[r²SCAN+rVV10] SrBaTeS [No. 160]: theoretical Eg (direct) = 2.39 eV, theoretical band-gap energy (incl. SOC) = 1.67 eV
[OFR2] Ni5Si [No. 65]: density of states N(E) averaged over approximately EF ± 0.2 eV = 1.006 states/eV per atom, spin polarization around the Fermi energy = -40.06 %, largest atomic spin magnetic moment = 0.268 μB
[r2SCAN] Pd4TiHf2Sb4 [No. 121]: energy above the convex hull = 4 meV atom⁻¹, cohesive energy of the solid = 4.72 eV per atom, mass per unit volume = 8.99 g/cm^3, SOC-corrected formation energy = -0.713 eV per atom
[HSE06] BiTl4 [No. 164]: volume per atom = 30.6 Å³ per atom
[r2SCAN] Al2Ni2Y [No. 139]: imaginary part of the interband dielectric function at 3 eV = 8.4, imaginary part of the interband dielectric function at 5 eV = 6.3
[HSE06] MnAgS2 [No. 194]: theoretical band gap = 0.00 eV
[r2SCAN] PaPd2Na2S4 [No. 12]: ΔEf = -1.25 eV per atom
[r2SCAN] Zn4SrSi2 [No. 65]: Zn 3d PDOS per atom integrated over occupied states = 10, occupied Zn 3d band center relative to the Fermi level = -7.99 eV, Si 3p PDOS per atom integrated over occupied states = 3.8, occupied Si 3p band center relative to the Fermi level = -3.44 eV
[HSE06+BSE] GaZnNO [No. 26], on the lattice of ZnAlNO: n_BSE(589 nm) = 2.308
[r²SCAN+D4] HgN2O6 [No. 205]: magnetic moment per atom = 0.00 μB/atom
[r2SCAN] GaIrRuY2 [No. 44]: reflectance dip wavelength = 520 nm, reflectance at the dip minimum = 44 %
[r²SCAN+rVV10] C5H5CuN3O5 [Pnma]: closest C–H contact distance = 1.08 Å, closest O–N contact distance = 1.25 Å, closest C–O contact distance = 1.26 Å, closest C–N contact distance = 1.33 Å, closest Cu–O contact distance = 1.96 Å
[r²SCAN+rVV10] AgBr2 [No. 12]: mean net atomic charge of Ag from Bader analysis = 0.63 e, mean net atomic charge of Br from Bader analysis = -0.31 e
[r²SCAN+D3(BJ)-ATM] 2H delafossite cuprous aluminate, -3.6% biaxial strain in the (11-20) plane, other dimensions held: frequency of the lowest Γ-point optical mode (negative values denote imaginary frequencies) = 42.14 1/cm, relative permittivity εr (electronic contribution, averaged over directions) = 5.409, static refractive index n(0) averaged over directions = 2.326; vs experimental value: unstrained CuAlO2 (R-3m): electronic permittivity = 3.6 (single crystal, along c, refractive index from interference fringes)
[HSE06] wurtzite aluminum nitride [No. 186], substitutional Be impurity at the Al site complexed with a vacancy on the Al sublattice (remark: Be_Al–v_Al(-4) may not be converged; Be_Al–v_Al can rearrange into a lower defect): total magnetisation (charge state -4) = 0 μB
[r2SCAN] NbNaSe2 [No. 194]: average self-force constant of Na = 42 N/m, average self-force constant of Nb = 260 N/m, average self-force constant of Se = 156 N/m